{"formula": "Al2Si2O7", "case": "slab cut parallel to the (010) plane, roughly 12 angstroms thick, using the ordered phase's crystallographic axes, outermost aluminum atoms replaced by indium", "xc": "HSEsol", "VBM depth below vacuum [eV]": 7.20}
{"formula": "hexagonal Cu3Au", "sg": "P63/mmc", "xc": "r2SCAN", "optical reflectivity R at 450 nm [%]": 59, "optical reflectivity R at 550 nm [%]": 67, "optical reflectivity R at 633 nm [%]": 69, "optical reflectivity R at 650 nm [%]": 69}
{"formula": "Li3Sr3Ni4N4", "sg": "Immm", "xc": "r2SCAN", "Sr-4d N(E_F) per eV per Sr atom": 0.30, "Ni-3d N(E_F) per eV per Ni atom": 0.74, "N-2p N(E_F) per eV per N atom": 0.36}
{"formula": "Ca2InIrO6", "sg": "P21/c", "xc": "r2SCAN", "shear modulus G [GPa]": 67.2, "Young's modulus (Y) [GPa]": 177, "Poisson coefficient": 0.32, "density [g/cm3]": 6.56, "bulk modulus of elasticity [GPa]": 161, "universal anisotropic index": 0.13}
{"formula": "SnSiO4", "sg": "P2/c", "xc": "PET-OMat-S (machine-learned potential)", "atomic volume [Å³/atom]": 10.0}
{"formula": "monoclinic MnIr2Se4", "sg": "C2/m", "xc": "r2SCAN", "magnetic moment per atom [Bohr magnetons per atom]": 0.00}
{"formula": "monoclinic Ca3Al2As4", "sg": "C2/c", "case": "Al-on-Ca antisite (Al_Ca), site multiplicity 4, Wyckoff letter e, coordinates 0 0.1 0.25", "xc": "r2SCAN with HSE06 band edges", "ε(0/1+) − E_v [eV]": 0.89, "E_c − ε(0/1+) [eV]": 0.84, "ε(1-/0) − E_v [eV]": 1.20, "E_c − ε(1-/0) [eV]": 0.53}
{"formula": "3R-MoSe2", "xc": "r2SCAN+rVV10", "in-plane (ab) electron effective mass [mₑ]": 0.73, "m_e* along c [mₑ]": 0.58, "lab value": "MoSe2 (1H monolayer, P63/mmc): electron mass = 0.8 m_e (monolayer, temperature dependence of Shubnikov-de Haas oscillation amplitude)"}